Table 2. Ionization energy of some elements
Element	IE (kJ/mol)
neodymium	533
francium	393